Compound & Space group & lab value & Method & Mean atomic volume [Å³/atom] \\
\hline
Ta2Co & I4/mcm & volume 15.49 Å³/atom (diffraction) & PET-OMat-S (machine-learned potential) & 15.5 \\